DFT results

Within DFT-HSE06, InGa3Sb4 (Pmn2_1) is found to have a volume of 30.3 Å³ per atom. HgZn4SSe4 (I-4m2) was studied in DFT-HSE06, where its volume equals 23.6 Å³ per atom. NiGa2 (Fm-3m) was studied in DFT-r2SCAN, where its volume equals 14.8 Å³ per atom. Within DFT-r2SCAN, Zr2Nb4Al3C3 (C2/c) is found to have a volume of 15.3 Å³ per atom. BaCaCuF6 (Imma) was studied in r²SCAN+U, where its volume equals 14.7 Å³ per atom. Within DFT-r2SCAN, AgZn4Al2 (C2/m) is found to have a volume of 15.9 Å³ per atom. OsO2Br2 (Fmmm) was studied in r²SCAN+D3(BJ), where its volume equals 20.7 Å³ per atom. C22H18CdN8O8 (P-1) was studied in r²SCAN+rVV10, where its volume equals 9.6 Å³ per atom. Within r²SCAN+SOC, Nb3TiC2Ge2 (P3m1) is found to have a volume of 14.1 Å³ per atom. Within DFT-PBEsol, Ca2V2N3 (C2/m) is found to have a volume of 13.0 Å³ per atom. Within DFT (LDA), W3GaC2 (P6_3/mmc) is found to have a volume of 12.1 Å³ per atom. Within DFT-r2SCAN, La2GdB10O19 (C2) is found to have a volume of 10.3 Å³ per atom. BiV3O6 (Pna2_1) was studied in r²SCAN+U+rVV10, where its volume equals 11.7 Å³ per atom. PdRuO4 (Cmmm) was studied in DFT-r2SCAN, where its volume equals 10.6 Å³ per atom. Within DFT-r2SCAN, CsRb2PO4 (I-42m) is found to have a volume of 20.5 Å³ per atom. Mg2Bi (I4/mmm) was studied in DFT-r2SCAN, where its volume equals 25.1 Å³ per atom. GaAl5N5Sb (P3m1) (+2.25% biaxial strain in the (0001) plane) was studied in rev-vdW-DF2, where its volume equals 13.7 Å³ per atom. Within PET-MAD-S 1.6+D3(BJ) (machine-learned potential), In3Al2AsSb4 (R3m) (at 1 GPa) is found to have a volume of 30.2 Å³ per atom. Within TM, LiAg3TiSe4 (P-43m) is found to have a volume of 24.4 Å³ per atom. Zr4InAl (P-6m2) was studied in DFT-PBEsol, where its volume equals 20.8 Å³ per atom. Experimentally, SrLiSb (Pnma) has a volume of 27.29 Å³/atom (diffraction). SrLiSb (P6_3/mmc) was studied in DFT-r2SCAN, where its volume equals 28.2 Å³ per atom. Mg4Cd2Te3S3 (P1) was studied in DFT-PBEsol, where its volume equals 28.0 Å³ per atom. Sr2La2TaNbV2O12 (Pc) was studied in r²SCAN+U, where its volume equals 12.8 Å³ per atom. V3Ru4Ge (Pmmm) was studied in DFT-r2SCAN, where its volume equals 13.4 Å³ per atom. Within DFT-r2SCAN, Al2MoO6 (P2_1/c) is found to have a volume of 10.1 Å³ per atom. KAc2NbO6 (C2/m) was studied in DFT-r2SCAN, where its volume equals 17.0 Å³ per atom. Within PET-OMat-S (machine-learned potential), Ta6NbWC4N4 (Fmm2) (uniaxially strained by +1% along [010]) is found to have a volume of 11.2 Å³ per atom. Experiment gives C10H9ClO3 (P-1) a volume of 10.16 Å³/atom (173 K, diffraction). Within r²SCAN+rVV10, C10H9ClO3 (P-1) is found to have a volume of 9.6 Å³ per atom. Within DFT (LDA), ScRhIn5 (P4/mmm) is found to have a volume of 20.5 Å³ per atom. Within WC, SnGeAs2 (I-42d) is found to have a volume of 24.7 Å³ per atom. Ca2BiInS5 (Cmc2_1) was studied in DFT-r2SCAN, where its volume equals 23.6 Å³ per atom. Within DFT-r2SCAN, Ca4P2BrCl (I-4) is found to have a volume of 34.3 Å³ per atom.